Simulation summary

Sn5HgSe6(010) surface (C2/m, No. 12), 12.5 Å thick; r2SCAN (remark: doubtful: it includes the strain energy of another functional's geometry); specific surface energy 0.2 J/m^2
Hf3NiP (Cmcm, No. 63); LDA (remark: doubtful: it includes the strain energy of another functional's geometry); formation energy from the elements -0.7 eV per atom
MoN2F5 (Immm, No. 71); r2SCAN+U+rVV10; incompressibility 18 GPa
Be3TeO6 (R-3); r2SCAN; average volume per atom 11 Å^3/atom
CoMnS4 (P21/c, No. 14); r2SCAN; Bader partial charge averaged over Co sites 0.75 e; Bader partial charge averaged over Mn sites 1.04 e; Bader partial charge averaged over S sites -0.45 e
CdSnAsP (I212121, No. 24), substitutional Ni on the Sn site (Ni_Sn), Δμ at the growth limit of lowest defect ΔH_f; r2SCAN+rVV10 with HSE06 band edges; formation energy (charge 0, Fermi level at VBM) 2.24 eV; formation energy (charge -1, Fermi level at VBM) 2.56 eV; formation energy (charge -2, Fermi level at VBM) 3.41 eV; formation energy (charge -3, Fermi level at VBM) 4.92 eV
NaAg2AcF8 (I422); r2SCAN; electron effective mass 48.00 mₑ
monocarbonate AFm (Ca4Al2(CO3)(OH)12·5H2O); r2SCAN and r2SCAN+rVV10 (remark: signs depend on the cell's orientation); electro-optical coefficient r53 0.43 pm/V; electro-optical coefficient r11 -0.32 pm/V; electro-optical coefficient r61 -0.30 pm/V; electro-optical coefficient r12 -0.27 pm/V; electro-optical coefficient r52 -0.26 pm/V; electro-optical coefficient r22 -0.22 pm/V
rhombohedral As, pressurized to 1 GPa; rVV10; electronic density of states near the Fermi level (within about 0.2 eV) 0.102 states/eV per atom
Fe7Sb10O18Br8 (P-1, No. 2); HSE06; calculated direct gap E_g^dir 2.66 eV; calculated band gap in the presence of spin-orbit coupling 2.64 eV
cristobalite-type AlPO4 (I-4, No. 82), -2% equibiaxial strain in (001); PET-OMat-S (machine-learned potential); average volume per atom 16 Å^3/atom [measured: unstrained AlPO4 (P3221): volume 12.88 Å³/atom (298 K, diffraction)]
SbSiSe3(0001) surface (R-3, No. 148), outermost layer 3 Se, subsurface Si; r2SCAN+rVV10; cleavage energy 17.7 meV/Å^2; tensile surface stress τ averaged over in-plane directions 0.1 N/m
Tl4SBrF (P21/m, No. 11); r2SCAN+rVV10; V_zz(S) 1.31 ×10²¹ V/m²; asymmetry parameter of the electric field gradient at S 0.92; magnitude of e²qQ/h at the S site 2.19 MHz; highest ν_NQR(S) 1.24 MHz; V_zz(Br) -3.57 ×10²¹ V/m²; asymmetry parameter of the electric field gradient at Br 0.00
cubic YPt3(100) grown on tetragonal Ba3In2O6(001); r2SCAN+rVV10; shortest interfacial contact distance 2.15 Å; interface dipole 1.31 eV
LiMnI4 (P2/m, No. 10); r2SCAN+U+rVV10; density of states at the Fermi level with spin-orbit coupling 0.60 per eV per atom
sodalite-type Li4Be3(PO4)3Cl, mobile electrons; r2SCAN + SOC; Seebeck coefficient S at T = 300 K and doping concentration 1e+18 cm⁻³ -418 μV/K; Seebeck coefficient S at T = 300 K and doping concentration 1e+19 cm⁻³ -226 μV/K
Ruddlesden-Popper Ba2ZrO4 (I4/mmm, No. 139); r2SCAN; Frohlich mass (hole) 1.9 mₑ; electron effective mass in the Fröhlich model 0.75 mₑ
Sc12MgCo5 (Immm, No. 71); r2SCAN; number of electrons outside the atoms per formula unit 1.17
BaPt (Fm-3m, No. 225); r2SCANh; formation energy from the elements -0.8 eV per atom
Os(0001) on CaF2(111) (fluorite structure); r2SCAN+rVV10; vertical distance across the interface 2.24 Å
amorphous Si92O8 at 2.261 g/cm³; r2SCAN+rVV10 (remark: a learned potential made the glass; this method failed its lab check; its conductivities tend to be low); Allen-Feldman thermal conductivity at 300 K 0.751 W/m·K; thermal diffusivity (300 K) 0.455 mm²/s
TlSmW2O8 (C2/c, No. 15), absolute temperature 600 K; r2SCAN; lattice thermal conductivity along the a axis within a single 100 nm grain 1.2 W/m·K; b-axis lattice thermal conductivity of a single 100 nm grain 0.85 W/m·K; intragrain lattice thermal conductivity along c for a grain size of 100 nm 1.5 W/m·K
LiSr2Fe2N3 (C2/c); r2SCAN; elastic stiffness C44 42.2 GPa; elastic stiffness C55 56.9 GPa; elastic stiffness C66 50.9 GPa; elastic stiffness C15 -12.9 GPa; elastic stiffness C25 5.2 GPa; elastic stiffness C35 -2.5 GPa
Zr4CrZn3 (P4/mmm, No. 123); r2SCAN; V_zz(Cr) 0.66 ×10²¹ V/m²; asymmetry parameter of the electric field gradient at Cr 0.00; magnitude of e²qQ/h at the Cr site 2.39 MHz; highest ν_NQR(Cr) 1.20 MHz
BaAg2SnF8 (P2/m, No. 10); r2SCAN; strongest infrared line wavenumber 547 1/cm; band strength A of the most intense IR absorption 299 km/mol; infrared intensity sum 2307 km/mol; highest polar LO phonon frequency 580 1/cm
ZnBe3Te4 (P-43m, No. 215), substitutional N on the Te site (N_Te); r2SCAN with HSE06 band edges; (0/−1) CTL above the VBM 0.12 eV; (0/−1) CTL below the CBM 2.59 eV
MgTe(010) surface (Pmmn, No. 59), 21.0 Å thick; LDA; surface ionization potential (IP) 5.9 eV
V4Ir5Ga (P4/mmm, No. 123); r2SCAN; d ln M/d ln V 4.58; modulus of hydrostatic compression 268 GPa
C14H14Cl2N2O4Zn (C2/c); r2SCAN+rVV10; energy above the ground-state hull 160 meV atom⁻¹; E_coh 4.90 eV per atom; D_calc 1.71 g/cm3
C16H13Cl2P (P-1, No. 2); r2SCAN+rVV10; occupation n_2p per C atom 3.1; occupation n_1s per H atom 0.7; occupied H 1s band center relative to the valence band maximum -5.47 eV; occupation n_3p per P atom 2.6; occupation n_3p per Cl atom 5.3; occupied Cl 3p band center relative to the valence band maximum -3.61 eV
SrCa4S5 (C2/m, No. 12); HSE06; calculated lowest direct bandgap 3.988 eV
CaCu2GeSi (I4mm, No. 107); PBEsol; lowest optical phonon frequency at Γ (imaginary shown as negative) 82.26 1/cm; phonon-limited in-plane resistivity ρ_ab at 300 K 10.77 μΩ·cm; phonon-limited electrical resistivity ρ_c at 300 K 6.813 μΩ·cm; e-ph coupling constant 0.279; 300 K electron mean free path 13.71 nm